DFT results

With GW (G0W0 from PBE), we obtain for a neutral In-on-Sc antisite defect (InSc) in InSc₂Y₃N₆ (P2/m) (24 atoms per supercell) a computed maximum bandgap in the neighbourhood of the Fermi energy of 1.379 eV and a computed occupied-unoccupied gap of 1.379 eV.

With DFT-HSE06, we obtain for I substituting for Cl in Fr2PtCl6 (Fm-3m) (1 in 24) a computed maximum bandgap in the neighbourhood of the Fermi energy of 2.633 eV and a computed occupied-unoccupied gap of 2.633 eV.

Calculations on Ba3W2O9 (R-3c) with DD-RSH-CAM yield a computed maximum bandgap in the neighbourhood of the Fermi energy of 6.659 eV and a computed occupied-unoccupied gap of 6.659 eV.

Calculations on a substitutional Pb impurity at the Al site (PbAl) (3-fold site) in Al₃YC₃ (P6₃/mmc) (1/18 substitution) with DFT-HSE06 yield a computed maximum bandgap in the neighbourhood of the Fermi energy of 0.532 eV and a computed occupied-unoccupied gap of 0.000 eV.

With HISS, we obtain for ordered Cd₀.₃₇₅Zn₀.₆₂₅Te (R3m) a computed maximum bandgap in the neighbourhood of the Fermi energy of 1.996 eV and a computed occupied-unoccupied gap of 1.996 eV.

Measurements on CuCNS (R3m) find a band gap of 3.6 eV (beta, hexagonal (rhombohedral), powder, UV-visible absorption). With DFT-HSE06, we obtain for 3R β-CuCNS a computed maximum bandgap in the neighbourhood of the Fermi energy of 3.405 eV and a computed occupied-unoccupied gap of 3.405 eV.

Calculations on a neutral Ga vacancy (VGa) (site 1 of 6) in Ga₃InTeSe₃ (P1) (32 atoms per supercell) with HSE06+D3(BJ) (remark: doubtful) yield a computed maximum bandgap in the neighbourhood of the Fermi energy of 0.932 eV.

Calculations on a neutral Cd vacancy (VCd) (next to 4 S) in Cd₆S₄SeTe (R3) (24 atoms per supercell) with DSH yield a computed maximum bandgap in the neighbourhood of the Fermi energy of 1.726 eV and a computed occupied-unoccupied gap of 0.000 eV.

Calculations on a neutral Y-on-Ru antisite defect (YRu) (site 1 of 2) in RuY₃O₆ (R-3) (40 atoms per supercell) with r2SCAN0 (remark: doubtful) yield a computed maximum bandgap in the neighbourhood of the Fermi energy of 2.259 eV.

With DFT-HSE06, we obtain for a substitutional Ca impurity at the Zn site (CaZn) in SnZnCu₂S₄ (I-42m) (1/4 substitution) a computed maximum bandgap in the neighbourhood of the Fermi energy of 1.268 eV and a computed occupied-unoccupied gap of 1.268 eV.

Experiment gives undoped SiC (4H, P63mc) a band gap of 3.26 eV (indirect). Calculations on a substitutional Be impurity at the Si site (BeSi) (site 1 of 5) in SiC (P3m1) (dopant: Be, 20%) with GFN1-xTB (tight binding) yield a computed maximum bandgap in the neighbourhood of the Fermi energy of 2.158 eV and a computed occupied-unoccupied gap of 0.000 eV.

Calculations on a neutral H interstitial defect (Hᵢ) in Ge₂OF₄ (Cc) (28 atoms per supercell) with DFT-HSE06 (remark: doubtful) yield a computed maximum bandgap in the neighbourhood of the Fermi energy of 2.300 eV.

Calculations on a substitutional In impurity at the Hg site (InHg) in Zn₂HgS₂Te (Imm2) (1/5 substitution) with DFT-HSE06 yield a computed maximum bandgap in the neighbourhood of the Fermi energy of 0.747 eV and a computed occupied-unoccupied gap of 0.000 eV.

As measured, undoped SiO2 (phase not stated) has a band gap of 9.0 eV (300 K). With DFT-HSE06, we obtain for a substitutional Li impurity at the Si site (LiSi) (site 1 of 2) in coesite (SiO₂) (C2/c) (1/8 substitution) a computed maximum bandgap in the neighbourhood of the Fermi energy of 4.179 eV, a computed occupied-unoccupied gap of 1.811 eV, a total spin magnetic moment of the cell of 3 μ_B and a maximum spin magnetic moment on a single atom of 0.728 μ_B.

As measured, undoped As2Te3 (C2/m) has a band gap of 1.0 eV (298 K). Calculations on a substitutional Co impurity at the As site (CoAs) (6-fold site) in alpha-As₂Te₃ (1/12 substitution) with GW (G0W0 from r2SCAN) yield a computed maximum bandgap in the neighbourhood of the Fermi energy of 0.857 eV and a computed occupied-unoccupied gap of 0.857 eV.

With vdW-DF-cx, we obtain for a substitutional Ge impurity at the Ga site (GeGa) (site 3 of 6) in AlGa₆N₂P₅ (Cm) (1/12 substitution) a computed maximum bandgap in the neighbourhood of the Fermi energy of 0.891 eV and a computed occupied-unoccupied gap of 0.000 eV.

Calculations on a freestanding sheet of SiAs₂ with DFT-PBEsol yield a computed maximum bandgap in the neighbourhood of the Fermi energy of 1.229 eV and a computed occupied-unoccupied gap of 1.229 eV.

Calculations on Sn substituting for Pb (next to 2 S and 4 Se) in Pb7S2Se2Te3 (P-1) (1 in 14) with DFT-HSE06 yield a computed maximum bandgap in the neighbourhood of the Fermi energy of 0.990 eV and a computed occupied-unoccupied gap of 0.990 eV.